{"formula": "BaCaV2O7", "sg": "Pnma", "xc": "DFT-r2SCAN", "mean atoms-in-molecules (AIM) basin volume for Ba [Å³]": 24.2, "mean atoms-in-molecules (AIM) basin volume for Ca [Å³]": 12.4, "mean atoms-in-molecules (AIM) basin volume for V [Å³]": 7.5, "mean atoms-in-molecules (AIM) basin volume for O [Å³]": 16.4}
{"formula": "Ru₂RhAl₃", "sg": "No. 123", "xc": "DFT-PBEsol", "DOS within ~0.2 eV of EF [states/eV per atom]": 0.612}
{"formula": "CrVO4-type TiPO₄", "sg": "No. 63", "xc": "r2SCAN+U", "u_rms(O) along a at 298 K [Å]": 0.078, "b-axis RMS displacement of O at 298 K [Å]": 0.079, "rms displacement of O along c at 298 K [Å]": 0.081}
{"formula": "V6Rh5Ir", "sg": "C2/m", "xc": "r2SCAN with spin–orbit coupling", "μ₀M_spin [T]": 0.12}
{"formula": "ordered ZnSe₀.₅S₀.₅", "sg": "No. 33", "xc": "r2SCAN+rVV10", "magnetization M [μ_B/atom]": 0.00}
{"formula": "DyNiGa₄", "sg": "No. 63", "xc": "isotropic Eliashberg theory in r2SCAN", "r2SCAN superconducting transition temperature from isotropic Eliashberg theory including any spin-orbit correction [K]": 0.4}
{"formula": "RbCd₃Cl₇", "sg": "No. 12", "xc": "r2SCAN+rVV10", "mh* along b [mₑ]": 1.1, "hole effective mass mh* at 20° from [100] [mₑ]": 2.3, "m* of holes at 20° from the normal to (001) [mₑ]": 8.8}
{"formula": "La3SI7", "sg": "P3m1", "xc": "r2SCAN+rVV10", "computed electronic band gap [eV]": 3.07}
{"formula": "HfZr2NbN4", "sg": "P2/m", "xc": "DFT-r2SCAN", "Drude plasma energy ħΩ_p [eV]": 7.06, "root-mean-square Fermi velocity [×10⁵ m/s]": 7.79, "figure of merit ρ0λ [×10⁻¹⁶ Ω m²]": 8.06, "lowest Drude plasma frequency [eV]": 6.02, "largest principal plasma frequency [eV]": 7.95, "ρ × λ (best axis) [×10⁻¹⁶ Ω m²]": 6.63}
{"formula": "Zn₂O(CN₂)", "sg": "No. 115", "xc": "r2SCAN+rVV10", "magnetization M [μ_B/atom]": 0.00}
{"formula": "Ti₅ZnGa₂", "sg": "No. 139", "xc": "PBEsol+DMFT", "largest lasting magnetic moment of any d shell in the paramagnetic regime [μB]": 0.251, "maximum instantaneous local moment of a d shell [μB]": 1.702, "quasiparticle mass enhancement": 1.253}
{"formula": "Ni₃Mo₂O₈(TeO₃)", "sg": "No. 12", "xc": "r2SCAN+U", "D_calc [g/cm3]": 5.40, "formation energy ΔEcp relative to the most competing phases [meV/atom]": -4}
{"formula": "Ir with In in solid solution (400 K)", "xc": "DFT-r2SCAN", "free energy of solute segregation to grain boundaries [eV]": -0.786, "segregation energy at the most favorable site [eV]": -1.187, "solute relaxation volume [Å³]": 4.654}
{"formula": "C₁₃H₁₈BrNO₂S", "sg": "No. 2", "xc": "r2SCAN+rVV10", "principal component of the electric field gradient at the nitrogen site [×10²¹ V/m²]": -9.94, "N-site field-gradient asymmetry parameter": 0.32, "size of the N NMR quadrupolar coupling CQ [MHz]": 4.91, "highest-frequency N NQR line [MHz]": 4.08, "principal component of the electric field gradient at the sulfur site [×10²¹ V/m²]": 3.19, "S-site field-gradient asymmetry parameter": 0.23}
{"formula": "Mg₂ZrSiO₆", "sg": "No. 146", "xc": "DFT-r2SCAN", "modulus of rigidity (Hill average) [GPa]": 117.4, "VRH-averaged elastic modulus E [GPa]": 296.7, "stiffness matrix element C11 [GPa]": 380.0, "stiffness matrix element C12 [GPa]": 139.3, "stiffness matrix element C13 [GPa]": 125.0}
{"formula": "L-SbOF", "xc": "DFT-r2SCAN", "volume per atom [A^3/atom]": 17.9, "observed": "volume 16.62 Å³/atom (diffraction)"}
{"formula": "Y₃Pd₃Cu", "sg": "No. 44", "xc": "DFT-r2SCAN", "4d orbital population per Y atom (occupied states)": 1.9, "occupied Y 4d band centre relative to EF [eV]": -2.35, "4d orbital population per Pd atom (occupied states)": 9.3, "occupied Pd 4d band centre relative to EF [eV]": -3.40, "3d orbital population per Cu atom (occupied states)": 9.7, "occupied Cu 3d band centre relative to EF [eV]": -3.07}
{"formula": "Tl₃LaSm₂Te₆", "sg": "No. 12", "xc": "r2SCAN+rVV10", "mean atoms-in-molecules (AIM) basin volume for Tl [Å³]": 32.3, "mean atoms-in-molecules (AIM) basin volume for La [Å³]": 23.6, "mean atoms-in-molecules (AIM) basin volume for Sm [Å³]": 20.3, "mean atoms-in-molecules (AIM) basin volume for Te [Å³]": 44.8}
{"formula": "La2RhS", "sg": "Cmcm", "xc": "r2SCAN+rVV10", "resistivity–mean free path product along the worst axis [×10⁻¹⁶ Ω m²]": 106}
{"formula": "Cd4MgTe5", "sg": "Imm2", "xc": "PET-MAD-S 1.6 (machine-learned potential)", "lowest optical phonon frequency at Γ (imaginary shown as negative) [cm^-1]": 23.47, "average lattice thermal conductivity at 300 K [W m⁻¹ K⁻¹]": 3.939, "mean κ_lat of the monoisotopic crystal at T = 300 K [W m⁻¹ K⁻¹]": 3.993}
{"formula": "Cu₂SiS₃", "case": "slab cut parallel to the (010) plane, about 11 Å thick (on the ordered crystal's own axes), with Te for the outermost S", "xc": "TASK", "work function [eV]": 3.43}
{"formula": "Hf2VAl3", "sg": "R-3m", "xc": "r2SCAN with spin–orbit coupling", "magnetocrystalline anisotropy energy per unit volume [MJ/m³]": 0.92, "magnetocrystalline energy [meV per magnetic atom]": 0.60}
{"formula": "Ge₂ON₂", "sg": "No. 36", "case": "V_O", "xc": "DD-RSH-CAM", "trap level Et − Ev (0/+2) [eV]": 2.22, "trap depth Ec − Et (0/+2) [eV]": 3.50, "trap level Et − Ev (-1/0) [eV]": 5.42, "trap depth Ec − Et (-1/0) [eV]": 0.30}
{"formula": "Y₂PdAu", "sg": "No. 11", "xc": "DFT-r2SCAN", "first-neighbor distance r(Y–Pd) [Å]": 2.92, "first-neighbor distance r(Pd–Au) [Å]": 2.93, "first-neighbor distance r(Y–Au) [Å]": 2.97}
{"formula": "Sr₂ScAu₃Sn₄", "sg": "No. 115", "xc": "DFT-r2SCAN", "unscreened intraband plasma energy [eV]": 3.71, "lowest principal unscreened plasma frequency [eV]": 1.51, "lowest bulk plasmon energy [eV]": 12.06, "plasmonic quality factor −ε1/ε2 at 633 nm": 0.04, "absorptance averaged over the solar spectrum in the opaque limit [%]": 46, "daylight transmission at 10 nm thickness [%]": 31}
{"formula": "NaSi", "sg": "No. 15", "case": "Sb_Si, site 8f at 0.06 0.2 0.69", "xc": "r2SCAN with HSE06 band edges", "zero-phonon line (ZPL) for hole capture at q = 0 [eV]": 0.93, "structural relaxation energy after a defect of charge 0 captures a hole [eV]": 0.73, "mean energy of the phonons coupled to hole capture by a centre of charge 0 [meV]": 18, "lower bound on the Huang–Rhys factor S for hole capture in charge state 0": 40.5, "classical activation barrier to radiationless hole capture at a centre of charge 0 [eV]": 0.01}
{"formula": "IrAl₅", "sg": "No. 47", "xc": "AM05", "DOS within ~0.2 eV of EF [states/eV per atom]": 0.372}
{"formula": "HgCd3Te4", "sg": "P-43m", "case": "interstitial H", "xc": "DD-RSH-CAM", "remark": "further charges may be stable", "trap level Et − Ev (-1/+1) [eV]": 1.35, "trap depth Ec − Et (-1/+1) [eV]": 0.09}
{"formula": "ScZr₂SnC", "sg": "No. 123", "xc": "DFT-r2SCAN", "principal component of the electric field gradient at the scandium site [×10²¹ V/m²]": -9.84, "Sc-site field-gradient asymmetry parameter": 0.00, "size of the Sc NMR quadrupolar coupling CQ [MHz]": 52.3, "highest-frequency Sc NQR line [MHz]": 11.2, "principal component of the electric field gradient at the zirconium site [×10²¹ V/m²]": -25.5, "Zr-site field-gradient asymmetry parameter": 0.21}
{"formula": "Pd₆Si", "sg": "No. 123", "case": "on the lattice of Au6Si", "xc": "PET-OMat-S (machine-learned potential)", "stiffness matrix element C44 [GPa]": 22.00, "Poisson's ratio (Voigt–Reuss–Hill average)": 0.334, "isotropic aggregate VP [km s⁻¹]": 3.245, "transverse wave speed cT in a polycrystalline solid [km s⁻¹]": 1.619, "Debye temperature (elastic) [K]": 206.2}
{"formula": "BaLa₂Rh", "sg": "No. 166", "xc": "DFT-r2SCAN", "D_calc [g/cm3]": 5.30}
{"formula": "PdSe₂O₅", "sg": "No. 15", "case": "V_O, site 8f at 0.13 0.23 0.13, in equilibrium with the phases into which the crystal would decompose", "xc": "r2SCAN+rVV10 with HSE06 band edges", "remark": "further charges may be stable", "formation energy ΔEf with the Fermi level at the center of the bandgap [eV]": 0.65}